First-principles data

According to DFT-r2SCAN, orthorhombic Mg6ZnGa5 (#65) (remark: metallic, and in good metals electrons carry most of the heat) has a bulk over shear modulus of 2.03, a longitudinal sound speed of 4.66 km/s, a transverse sound speed of 2.54 km/s, a mean sound speed of 2.83 km/s, a Debye temperature of 320 K and a minimum lattice thermal conductivity of 0.78 W/(m K).

According to DFT-r2SCAN, hexagonal YPt2Al3 (#191) has a plasma frequency of 4.28 eV, a rms Fermi velocity of 6.07 ×10⁵ m/s, a resistivity times mean free path of 17.8 ×10⁻¹⁶ Ω m², a lowest plasma frequency of 3.64 eV, a highest plasma frequency of 5.34 eV and a resistivity times mean free path along best axis of 13.0 ×10⁻¹⁶ Ω m².

At the DFT-r2SCAN level, tetragonal YbPd2As2 (#139) shows a reflectance (450 nm) of 43 %, a reflectance (550 nm) of 48 %, a reflectance (633 nm) of 49 % and a reflectance (650 nm) of 48 %.

At the r²SCAN with HSE06 band edges level, the calcium vacancy (VCa) in monoclinic Li4Ca2MgSi2N6 (#12) shows a zero phonon line (electron capture at charge +2) of 3.68 eV, a relaxation energy (electron capture at charge +2) of 0.81 eV, a mean phonon energy (electron capture at charge +2) of 91 meV, a lower bound on the Huang Rhys factor (electron capture at charge +2) of 8.9 and an emission peak if radiative (electron capture at charge +2) of 2.87 eV.

At the DFT-r2SCAN level, orthorhombic Zr5TaRu6 (#71) shows a states at the Fermi level per eV per atom of its element (Zr 4d) of 0.29, a states at the Fermi level per eV per atom of its element (Ta 5d) of 0.39 and a states at the Fermi level per eV per atom of its element (Ru 4d) of 0.42.

According to r²SCAN + spin-orbit coupling, n-type carriers in monoclinic TiNb2O7 (#8) has a Seebeck coefficient at 600 K (doping 1e+18 per cm³) of -588 μV/K, a Seebeck coefficient at 600 K (doping 1e+19 per cm³) of -390 μV/K, a Seebeck coefficient at 600 K (doping 1e+20 per cm³) of -198 μV/K and a Seebeck coefficient at 600 K (doping 1e+21 per cm³) of -32 μV/K.

According to r²SCAN+rVV10, WSi2N4 on PtS2 has a binding energy of 18.07 meV/Å², a spacing of 3.324 Å and an interface dipole of -0.149 eV.

According to MS0, cubic NbN (#221) has a volume of 12.7 Å³/atom. Measurements on NbN (Fm-3m) find a volume of 10.57 Å³/atom (diffraction).

According to DFT-HSE06, anatase TiO2 (#141) has a theoretical band gap of 3.70 eV. When TiO2 (I41/amd) is measured, the band gap is 3.3 eV (anatase).

According to DFT-r2SCAN, trigonal Y2ScP3 (#164) has a reflectance (450 nm) of 36 %, a reflectance (550 nm) of 37 %, a reflectance (633 nm) of 38 % and a reflectance (650 nm) of 38 %.

At the DFT-r2SCAN level, orthorhombic-I ZrO2 (#61) shows a theoretical band gap of 4.11 eV. Measurements on ZrO2 (phase not stated) find a band gap of 5.8 eV (gate oxide).

According to SCAN+rVV10, rhombohedral BaPdZnGa (#160) has a theoretical band gap of 0.00 eV.

According to r²SCAN+rVV10, rhombohedral Ag2ZrCl6 (#148) has an electron effective mass of 2.50 m_e.

At the DFT-r2SCAN level, orthorhombic LiHgPb2 (#65) shows a volume of 24.7 Å³/atom.

At the DFT-r2SCAN level, monoclinic Sr2Zn2AsP2 (#12) shows an electron effective mass of 0.45 m_e.

According to rMS-RPBEl, trigonal In3PSb2 (#156) has a volume of 32.5 Å³/atom.

At the DFT-r2SCAN level, SrAg2ScF8 (P-1) shows a magnetic moment of 0.00 μB/atom.

At the DFT-r2SCAN level, orthorhombic Sr2NiSi3 (#25) shows a volume of 22.2 Å³/atom.

According to r²SCAN+U, Sr2NiIrO6 (C2/m) has a theoretical least direct gap of 0.83 eV.

At the DFT-r2SCAN level, Y4Sc2Zn3C3 (C2/c) shows a resistivity times mean free path along worst axis of 37.4 ×10⁻¹⁶ Ω m².

According to DFT-PBEsol, orthorhombic Ti3NbRu3Co (#38) has a volume of 14.2 Å³/atom.

According to r²SCAN + spin-orbit coupling, CuCd2GaTe4 (I-42m) (remark: The undoped crystal's own electrons and holes change the coefficient by 10 μV/K or more up to 10¹⁹ per cm³ at 900 K, and the second set's often at heavier doping and lower temperature too. Those values hang on the gap, and on giving electrons and holes the same relaxation time. r2SCAN usually makes a gap too narrow. HSE06 gives these bands a gap of 1.09 eV) has a undoped Seebeck coefficient (600 K) of -370 μV/K and a undoped Seebeck coefficient (900 K) of -243 μV/K.

At the DFT-HSE06 level, Na2UO4 (Pbam) shows a theoretical smallest direct gap of 3.934 eV.

According to DFT-r2SCAN, orthorhombic NiSnTe (#31) has an absorption of a small sphere in water (400 to 700 nm) of 11 μm²/μm³ and an absorption of a small sphere in water (700 to 1350 nm) of 2.5 μm²/μm³.

At the DFT-r2SCAN level, tetragonal BaThNb4Si4C2 (#123) shows a magnetic moment of 0.00 μB/atom.

At the DFT-r2SCAN level, orthorhombic Ag2Au6Ge (#65) shows a plasma frequency of 6.54 eV, a rms Fermi velocity of 9.96 ×10⁵ m/s, a resistivity times mean free path of 12.1 ×10⁻¹⁶ Ω m², a lowest plasma frequency of 5.72 eV, a highest plasma frequency of 7.89 eV and a resistivity times mean free path along best axis of 8.18 ×10⁻¹⁶ Ω m².

At the r²SCAN+rVV10 level, triclinic C20H20F6PS12 (#1) shows a volume of 11.9 Å³/atom.

At the DFT-r2SCAN level, hexagonal CaPt2 (#194) shows a field gradient Vzz (Ca) of -0.11 ×10²¹ V/m², a field gradient's asymmetry (Ca) of 0.00, a quadrupole coupling size (Ca) of 0.113 MHz and a highest NQR line (Ca) of 0.024 MHz.

According to DFT-r2SCAN, tetragonal Ni15GaSi4 (#123) has a magnetisation of 0.097 T and a spin polarisation at Fermi level of -70 %.

At the DFT-r2SCAN level, Hf2ZrMn (Cmcm) shows a states at the Fermi level per eV per atom of its element (Hf 5d) of 0.71, a states at the Fermi level per eV per atom of its element (Zr 4d) of 0.68 and a states at the Fermi level per eV per atom of its element (Mn 3d) of 0.35.

According to r²SCAN+rVV10, monoclinic RbSiAsS4 (#11) has an electron mass (along b) of 0.28 m_e, an electron mass (at 6° from a) of 0.79 m_e and an electron mass (at 6° from the normal to the ab plane) of 10 m_e.

At the DFT-r2SCAN level, Ba2SiS4 (P21/m) shows a formation energy of -1.90 eV/atom.